| Formula | Symmetry | System | Theory | Result | observed |
|---|---|---|---|---|---|
| K2VBr4 | Cmmm | - | HSE06 | calculated direct gap E_g^dir 3.92 eV | - |
| (001)-oriented orthorhombic Sn4Mn4La3 surface | Immm | terminated by a half layer of La over 2 Mn and, on the other side, terminated by a half layer of La over LaSn2 | r2SCAN | avg. surface energy γ_s 1.10 J m⁻²; mean surface stress (f_xx + f_yy)/2 (tension positive) 0.5 N/m | - |
| trigonal ZrGe2O6 | P-31m | - | PBEsol | zero-frequency electronic refractive index (directional average) 2.162; birefringence (n_e − n_o) 0.011 | - |
| L12 Pt3V | - | -2% [111] uniaxial strain | LAK | atomic volume 15.3 Å^3/atom | unstrained Pt3V (Pm-3m): volume 14.59 Å³/atom (diffraction) |
| triclinic C14H26NiO6 | P-1 | - | r2SCAN+rVV10 shifted to the HSE06 gap | photon energy at which the direct absorption coefficient reaches 1 μm⁻¹ 4.45 eV; calculated onset energy in excess of the band gap E_g 0.34 eV; photon energy at which the direct absorption coefficient reaches 10 μm⁻¹ 4.83 eV; direct-transition absorption coefficient α(589 nm) 0.00 per μm; ideal PCE at 0.5 μm absorber thickness (direct transitions only) 0.0 % | - |
| V12NiAl3 | Pmmm | - | r2SCAN | shortest V–V distance 2.19 angstrom; shortest V–Ni bond length 2.60 angstrom; shortest V–Al bond length 2.62 angstrom | - |
| monoclinic Cu5Mn | C2/m | - | r2SCAN | logarithmic volume derivative of the magnetic moment 0.37; bulk modulus under hydrostatic loading 144 GPa | - |
| tetragonal Am4CmN5 | I4/m | - | HSE06 | calculated VBM–CBM gap 0.00 eV | - |